Computed values

Within LDA+U, Pb2FeTaO6 (P4/mmm) (remark: not the ground state) is found to have a maximum local spin moment of 4.194 μB. In experiments on Pb2FeTaO6 (alloy, R3m), the ordered moment is 3.08 μB (for Fe, 10 K, neutron powder diffraction). Ag₂Cr₂S₆Sn(110) (C2/m) (film 10.3 angstroms in thickness) was studied in r²SCAN, where its maximum local spin moment equals 3.014 μB. MgO₂V (C2/m) was studied in WC, where its maximum local spin moment equals 1.933 μB. spinel GeNi₂O₄ was studied in PBEsol+SOC, where its maximum local spin moment equals 1.544 μB and its magnitude of the largest atomic orbital magnetic moment equals 0.144 μB. When GeNi2O4 (Fd-3m) is measured, the ordered moment is 2.2 μB (spinel, for Ni, neutron diffraction). Within WC, Cm₃CdO₄ (Pm3̄m) (remark: not the ground state) is found to have a maximum local spin moment of 6.444 μB. Within HSE06, AlNi₄W (F4̄3m) (remark: doubtful) is found to have a maximum local spin moment of 0.461 μB. juangodoyite C₂CuNa₂O₆ (P2₁/c) was studied in GGA-PBEsol, where its maximum local spin moment equals 0.589 μB. AgMnInTe3 (P1) was studied in MVS, where its maximum local spin moment equals 4.326 μB. Within GAM, Al₃MnNi₂Y₃ (P6̄2m) (↑↑↓) is found to have a maximum local spin moment of 3.363 μB. LiO₆RuY₂ (P2₁/c) (in the LiLa₂RuO₆ lattice) was studied in HSE06, where its maximum local spin moment equals 2.199 μB. CCs₁₂P₁₁Pt₆ (P1) was studied in EV93, where its maximum local spin moment equals 0.151 μB.